{"formula": "Cu2LuO4", "sg": "C2/c", "xc": "r2SCAN shifted to the HSE06 gap", "computed onset–gap separation (E_onset − E_gap) [eV]": 0.05, "E_onset (direct absorption, α = 10/μm) [eV]": 1.93, "absorption coefficient at 589 nm from direct transitions [per μm]": 18, "ideal solar conversion efficiency of a 0.5 micron thick PV cell without phonon-assisted absorption [%]": 21.3}
{"formula": "PbCu16In8B7HSe31", "sg": "P1", "xc": "r2SCANh", "average volume per atom [Å3/atom]": 20.7}
{"formula": "Rb2Ca7", "sg": "P-3m1", "xc": "r2SCAN+rVV10", "mass per unit volume [g/cm3]": 1.71, "E_compound − E_competing phases [meV/atom]": 72, "energy of cohesion [eV atom⁻¹]": 1.84, "DOS at the Fermi level [per eV per atom]": 0.69}
{"formula": "C14 Cr2Ti", "experiment": "volume = 14.05 Å³/atom (diffraction)", "xc": "PBE+D3", "average volume per atom [Å3/atom]": 13.0}
{"formula": "NbTi2HfN4", "sg": "Pmm2", "xc": "PET-OMat-S (machine-learned potential)", "average volume per atom [Å3/atom]": 10.5}
{"formula": "In3PdSr", "sg": "I4mm", "xc": "DFT (r2SCAN)", "plasma frequency [eV]": 5.61, "square root of the mean-square Fermi velocity [×10⁵ m/s]": 8.47, "resistivity–mean free path product (ρλ) [×10⁻¹⁶ Ω m²]": 13.6, "minimum plasma frequency [eV]": 5.37, "largest principal plasma frequency [eV]": 5.73, "ρλ product along the best axis [×10⁻¹⁶ Ω m²]": 12.6}
{"formula": "BaSF", "sg": "C2/m", "case": "conduction electrons", "xc": "HSE06 + spin-orbit coupling", "thermoelectric power at 600 K and a carrier density of 1e+18 cm⁻³ [μV/K]": -748, "thermoelectric power at 600 K and a carrier density of 1e+19 cm⁻³ [μV/K]": -549, "thermoelectric power at 600 K and a carrier density of 1e+20 cm⁻³ [μV/K]": -353, "thermoelectric power at 600 K and a carrier density of 1e+21 cm⁻³ [μV/K]": -167}
{"formula": "Al18Ta2Mg3", "sg": "Fd-3m", "xc": "DFT (r2SCAN)", "square root of the per-axis mean-square displacement (MSD) of Mg at 0 K [Å]": 0.067, "square root of the per-axis mean-square displacement (MSD) of Ta at 0 K [Å]": 0.026, "square root of the per-axis mean-square displacement (MSD) of Al at 0 K [Å]": 0.055}
{"formula": "Sn7TiO16", "sg": "Immm", "case": "self-trapped hole polaron", "xc": "DFT (r2SCAN)", "EST [eV]": 0.30, "trap level above the valence band edge [eV]": 1.37, "lattice deformation energy [eV]": 1.07, "activation energy for hopping [eV]": 0.27}
{"formula": "C12H8AgF3N2O4S", "sg": "P-1", "xc": "r2SCAN+rVV10 shifted to the HSE06 gap", "n at 589 nm along the indicatrix axis 40° from the crystallographic c axis": 1.61, "principal refractive index at 589 nm (52° from a)": 1.80, "589 nm refractive index along an indicatrix axis inclined at 48° to b": 1.87}
{"formula": "MgEr2Se4 spinel", "case": "Se vacancy", "xc": "r2SCAN+rVV10 with HSE06 band edges", "remark": "further charges may be stable", "ZPL for capture of a valence-band hole (initial charge state +1) [eV]": 1.87, "relaxation energy for hole capture in charge state +1 [eV]": 1.12, "PL band maximum ħω_max for radiative capture of a VBM hole in charge state +1 [eV]": 0.74, "FWHM at room temperature of the luminescence from hole capture by a centre of charge +1 [eV]": 0.58}
{"formula": "Rb3Cs2IO6", "sg": "C2/m", "xc": "DFT (r2SCAN)", "hole effective mass along [101] [m₀]": 4.4, "hole effective mass along [10−1] [m₀]": 11, "mh* (∥ b) [m₀]": 25}
{"formula": "B6N6H10", "sg": "C2/c", "xc": "r2SCAN+rVV10 shifted to the HSE06 gap", "n at 589 nm along the indicatrix axis 60° from the crystallographic c axis": 1.52, "principal refractive index at 589 nm (26° from a)": 1.73, "nb(589 nm)": 1.76}
{"formula": "GaCuTeSe", "sg": "I2_12_12_1", "case": "temperature: 600 K", "xc": "r2SCAN+rVV10", "κL [W/(m·K)]": 3.4, "lattice thermal conductivity κ_pure of isotopically pure material [W/(m·K)]": 3.5, "lattice thermal conductivity κL for 100 nm grains [W/(m·K)]": 2.0, "thermal diffusivity due to phonons [mm²/s]": 2.0, "isochoric heat capacity per unit volume [MJ/(m³ K)]": 1.69, "heat-capacity-weighted anharmonic linewidth (% of frequency)": 4.1}
{"formula": "BiOF(001) (P4/nmm) deposited on MgS(100) (Fm-3m)", "xc": "r2SCAN+rVV10", "interfacial work of separation [J/m2]": 1.17, "d_min (film–substrate) [Å]": 2.06, "dipole potential step across the interface [eV]": -0.727}
{"formula": "Y2CeCs3S6", "sg": "C2/m", "xc": "r2SCAN+rVV10", "distance between the nearest yttrium and sulfur atoms [Å]": 2.78, "distance between the nearest cerium and sulfur atoms [Å]": 2.86, "distance between the nearest cesium and sulfur atoms [Å]": 3.43}
{"formula": "wurtzite-derived Mg2SbN3", "xc": "DFT (r2SCAN)", "ΔHf [eV atom⁻¹]": -0.53}
{"formula": "AgCuSe2O8", "sg": "P-1", "xc": "DFT (r2SCAN)", "E_hull [meV/atom]": 12, "energy of cohesion [eV atom⁻¹]": 3.46, "mass per unit volume [g/cm3]": 4.75}
{"formula": "Ga7Mn5Sc", "sg": "Imm2", "xc": "DFT (r2SCAN)", "modulus of rigidity [GPa]": 47.7, "elastic modulus [GPa]": 119, "Poisson coefficient": 0.25, "mass per unit volume [g/cm3]": 6.73, "incompressibility K [GPa]": 76.9, "universal anisotropic index": 0.19}
{"formula": "InRhNiHf", "sg": "F-43m", "xc": "DFT (PBEsol)", "remark": "without LO-TO splitting", "highest Γ-point phonon frequency [cm⁻¹]": 182}
{"formula": "BeMgS2", "sg": "I-42d", "case": "Fe atom occupying a Mg lattice site", "xc": "r2SCAN with HSE06 band edges", "remark": "further charges may be stable", "PL FWHM (300 K, electron capture, initial charge +1) [eV]": 0.39}
{"formula": "Dion–Jacobson Ta2NdRbO7", "sg": "P4/mmm", "xc": "DFT (r2SCAN)", "ΔHf [eV atom⁻¹]": -3.16}
{"formula": "TaCsS4", "sg": "Cm", "xc": "hybrid DFT (HSE06)", "computed minimum direct energy gap [eV]": 2.12, "mass per unit volume [g/cm3]": 3.02, "E_compound − E_competing phases [meV/atom]": 39}
{"formula": "Ca2In", "sg": "P63/mmc", "xc": "DFT (r2SCAN)", "unscreened plasma energy of the conduction electrons [eV]": 3.06, "minimum principal-axis bare plasma energy ħω_p,min [eV]": 2.42, "lowest plasmon energy [eV]": 10.56, "localised surface plasmon Q factor (−ε1/ε2) for 633 nm light": 0.51, "solar absorptance of an opaque sample [%]": 43, "T_lum (film thickness 10 nm) [%]": 36}
{"formula": "VRuCoSi3", "sg": "Pmm2", "xc": "PBEsol+DMFT", "largest paramagnetic-state d-shell local moment at long times [μB]": 0.246, "largest unscreened (instantaneous) d-shell local moment [μB]": 1.850, "quasiparticle mass enhancement 1/Z": 1.199}
{"formula": "V2C(010) (Pbcn) deposited on BP(110) (F-43m)", "xc": "r2SCAN+rVV10", "d_min (film–substrate) [Å]": 1.63, "dipole potential step across the interface [eV]": -1.88}
{"formula": "Fe9F31", "sg": "P1", "xc": "the RPA on the spins' coupling (on r2SCAN+U's orbitals)", "RPA energy gain of ferromagnetic over antiparallel alignment [meV per magnetic atom]": -99}
{"formula": "In3SrBa2", "sg": "Cmmm", "xc": "DFT (r2SCAN)", "elastic modulus c11 [GPa]": 54.2, "elastic modulus c12 [GPa]": 4.1, "elastic modulus c13 [GPa]": 22.5, "elastic modulus c22 [GPa]": 54.9, "elastic modulus c23 [GPa]": 20.1}
{"formula": "BaSiTeO6", "sg": "P312", "xc": "DFT (r2SCAN)", "ΔHf [eV atom⁻¹]": -2.29}
{"formula": "Cu2AgTeSe", "sg": "P2_1/m", "xc": "DFT (r2SCAN)", "L* (CIELAB colour)": 53, "color coordinate a*": -8, "CIELAB b* (+ yellow, − blue)": -14, "C*ab": 16}
{"formula": "NiAgK2Cl6", "sg": "I4/m", "xc": "r2SCAN+U", "μ_0M_s [T]": 0.048}
{"formula": "Sn6Ge5Si", "sg": "P3m1", "case": "Sb atom occupying a Sn lattice site (site 4 of 6), 1 of 24 replaced", "xc": "DFT (r2SCAN)", "electronic density of states near the Fermi level (within about 0.4 eV) [states/eV per atom]": 0.176}